Crystal & Symmetry & Case & Theory & Remark & Result & lab value \\
\hline
Ni2Si & P4/nmm & - & DFT-LDA & - & average DOS within approximately ±0.2 eV of the Fermi level 0.232 states/eV per atom & - \\
Cs2NaRuCl6 & P-3m1 & - & r2SCAN+rVV10 & - & magnetic moment 0.00 Bohr magnetons per atom & - \\
Pb3MgSnSe5 & R3m & - & GGA-PBEsol & - & calculated E_g 0.00 eV & - \\
La6Al2GeS14 & P3 & temp. 300 K & r²SCAN & - & frequency ω at which the normalized cumulative κ_L reaches 50% 36 cm^-1; frequency ω at which the normalized cumulative κ_L reaches 90% 66 cm^-1 & - \\
ZrTi2Ge & Cmcm & - & r²SCAN & - & shortest Ti–Ti distance 2.72 Å; nearest-neighbour Ti–Ge distance 2.75 Å; nearest-neighbour Zr–Ge distance 2.82 Å & - \\
P4/nmm TmOI(001) on Fddd RuAl2(001) & - & - & r2SCAN+rVV10 with HSE06 band edges & 4f levels left out & ΔE_v (TmOI relative to RuAl2) -3.46 eV; ΔE_c (TmOI relative to RuAl2) -0.0379 eV & - \\
Ba2HfSe2S2 & I4/mmm & - & r2SCAN+SOC & The undoped crystal's own electrons and holes change the coefficient by 10 μV/K or more up to 10¹⁹ per cm³ at 900 K, and the second set's often at heavier doping and lower temperature too. Those values hang on the gap, and on giving electrons and holes the same relaxation time. r2SCAN usually makes a gap too narrow. HSE06 gives these bands a gap of 1.27 eV & undoped conductivity σ along lattice vector a divided by scattering time τ at 600 K 0.0025 ×10¹⁸ per Ω m s; undoped conductivity σ along lattice vector a divided by scattering time τ at 900 K 0.083 ×10¹⁸ per Ω m s; undoped electrical conductivity over relaxation time along the c axis at 600 K 0.00073 ×10¹⁸ per Ω m s; undoped electrical conductivity over relaxation time along the c axis at 900 K 0.017 ×10¹⁸ per Ω m s & - \\
AlN & - & applied [0001]–[1-100] shear of +2.25% & HSE & - & calculated E_g 5.62 eV & unstrained AlN (wurtzite, P63mc): band gap 6.2 eV (298 K) \\
Ga2PSe & P63mc & - & DD-RSH-CAM with spin-orbit coupling & - & calculated E_g 1.52 eV & - \\
SrZr4(AsO4)6 & R-3 & - & r²SCAN & - & Raman shift Δν̃ of the most intense peak 847 cm^-1; % of total integrated Raman intensity in the dominant peak 18; scattering efficiency of the strongest Raman line 100 ×10⁻⁹ per cm per sr; total Raman scattering efficiency 580 ×10⁻⁹ per cm per sr; average electronic dielectric constant 3.05 & - \\
ordered BaSe1.5S0.5 & P1 & - & r2SCAN+SOC & The undoped crystal's own electrons and holes change the coefficient by 10 μV/K or more up to 10¹⁹ per cm³ at 900 K, and the second set's often at heavier doping and lower temperature too. Those values, of which some even have their sign reversed, hang on the gap, and on giving electrons and holes the same relaxation time. r2SCAN usually makes a gap too narrow. HSE06 gives these bands a gap of 1.67 eV & Seebeck coefficient along the maximum-conductivity direction at zero doping and T = 600 K -854 μV/K; Seebeck coefficient along the maximum-conductivity direction at zero doping and T = 900 K -610 μV/K; 600 K undoped thermopower along the axis of second-highest σ 451 μV/K; 900 K undoped thermopower along the axis of second-highest σ -50 μV/K; intrinsic S at T = 600 K along the principal axis with the smallest σ 196 μV/K; intrinsic S at T = 900 K along the principal axis with the smallest σ 247 μV/K & - \\
MgCoB & P4/nmm & - & r²SCAN & - & Co quadrupolar coupling magnitude 22.9 MHz; highest nuclear quadrupole resonance frequency of cobalt 4.92 MHz; principal component of the electric field gradient at the boron site 0.70 ×10²¹ V/m²; (V_xx − V_yy)/V_zz at the B site 0.00; B quadrupolar coupling magnitude 0.692 MHz; highest nuclear quadrupole resonance frequency of boron 0.346 MHz & - \\
C3H3O3N3 & C2/c & - & r2SCAN+rVV10 & - & mean Bader atomic volume of carbon 3.8 Å³; mean Bader atomic volume of hydrogen 2.2 Å³; mean Bader atomic volume of oxygen 17.7 Å³; mean Bader atomic volume of nitrogen 14.0 Å³ & - \\
La2YB3O9 & C2/c & - & an estimate of Ce³⁺'s light (PBEsol ΔSCF and a learned potential's force constants) & - & predicted Stokes shift ΔS of the Ce³⁺ activator 0.16 eV; estimated FWHM of each of the two Ce³⁺ emission bands at 300 K 173 meV & - \\
TiS3 & P21/m & r2SCAN+rVV10 optimized structure & CAM-B3LYP & - & calculated direct gap E_g^dir 3.91 eV & band gap 1.3 eV \\
GdAuAs2 & Pnma & - & r²SCAN & - & log-log slope of magnetic moment versus volume 0.03; B 75.0 GPa & - \\
Ce2PdRh5B2 & I4/mmm & - & MACE-MPA-0 (machine-learned potential) & - & softest optical mode frequency at q = 0 (negative if unstable) 66.29 cm^-1 & - \\
FePaV2O8 & Cm & - & r2SCAN+U & - & effective density of states at the valence band edge at 300 K 2.3e+20 per cm³; ΔE to next VB (same spin) 1.24 eV; energy distance to the opposite-spin VBM 1.70 eV & - \\
Ca2NiO3Br & P4/nmm & - & r2SCAN+D3(BJ) & - & D_calc 4.323 g cm⁻³; average nearest-neighbor distance 2.157 Å; unit-cell parameter a 3.701 Å; lattice constant c 14.96 Å; ⟨d_NN⟩ (Ni site, 5-fold coordination) 1.878 Å & - \\
YSiF7 & P21 & - & HSE & - & calculated direct gap E_g^dir 10.20 eV; bandgap calculated with spin–orbit coupling (SOC) 10.17 eV & - \\
Zr3SeTe5 & P3m1 & -1.6% (0001) biaxial strain & HSE12 & - & average DOS within approximately ±0.2 eV of the Fermi level 0.140 states/eV per atom & - \\
RhAsSe & P213 & - & r²SCAN & - & Rh 4d electron count per atom (filled states) 8.2; normalized first moment of the occupied Rh 4d projected density of states about the VBM -2.49 eV; As 4s electron count per atom (filled states) 1.7; normalized first moment of the occupied As 4s projected density of states about the VBM -10.68 eV; As 4p electron count per atom (filled states) 3.2; normalized first moment of the occupied As 4p projected density of states about the VBM -3.29 eV & - \\
AgCuPtO4 & C2/m & temp. 300 K & r²SCAN & - & cubic-to-harmonic force ratio in percent at classical thermal displacements 15; 4ph percentage of the scattering rate of heat-carrying modes 6; wave-like tunneling share of κ_L in percent 5 & - \\
Zr4Co4Si7 & I4/mmm & (301) facet, ISPIN = 1 & r²SCAN & - & work function φ 4.44 eV & - \\
In4P2BiSb & P3m1 & - & HSE & - & softest optical mode frequency at q = 0 (negative if unstable) 24.95 cm^-1 & - \\
Np2H2I3Cl & P3m1 & - & r2SCAN+rVV10 & - & average Bader charge of Np 1.81 e; average Bader charge of H -0.60 e; average Bader charge of I -0.57 e; average Bader charge of Cl -0.71 e & - \\
CuRhAsO6 & P-31c & - & r²SCAN & - & magnetic moment 0.33 Bohr magnetons per atom & - \\
TlZnP3O9 & Pbcm & - & r²SCAN & - & P 3p electron count per atom (filled states) 1.1; normalized first moment of the occupied P 3p projected density of states about the VBM -5.89 eV; O 2p electron count per atom (filled states) 5.0; normalized first moment of the occupied O 2p projected density of states about the VBM -3.16 eV & - \\
C9H6FNO3S & P-1 & - & r2SCAN+rVV10 & - & C44 7.0 GPa; C55 6.5 GPa; C66 4.9 GPa; C14 -0.8 GPa; C15 0.5 GPa; C16 -3.1 GPa & - \\
AuGeAs & C2 & temperature: 300, grain: 20, mass of: Au, mass: 74.0 & Boltzmann equation in r2SCAN+rVV10, with Au's mass set to 74 & - & directionally averaged κ_L at 300 K from the r2SCAN phonon BTE with one element's mass altered 23.04 W/(m·K); largest principal value of the r2SCAN BTE lattice thermal conductivity tensor at 300 K with the mass of one element artificially altered 29.66 W/(m·K); lowest directional κ_L at 300 K (r2SCAN, phonon BTE, mass of one element altered) 11.90 W/(m·K); ratio of κ_ph along the most conductive direction to that along the least conductive at 300 K with one element assigned a different mass (Boltzmann transport, r²SCAN meta-GGA) 2.49; isotopically pure average lattice thermal conductivity at 300 K (r2SCAN, BTE, one element's mass changed) 23.56 W/(m·K); mean relative phonon linewidth at 300 K (BTE, r2SCAN, one element's mass changed) 0.43 % & - \\
Ni3Te4 & R-3m & at a pressure of 10 GPa & PET-OMAD-S (machine-learned potential) & - & V/N 18.0 Å³/atom & - \\
Ca3Pd2P3 & Cmcm & - & r²SCAN & - & average interband dielectric loss factor ε″ over the 800–2500 nm band 5.4 & - \\